Simulation summary

HSE06 gives ordered Hg0.2Cd0.8Te (R3m) a calculated energy gap of 1.0 eV. In the lab, Hg0.2Cd0.8Te (alloy, F-43m) shows a band gap of 1.05 eV (300 K, optical transmission).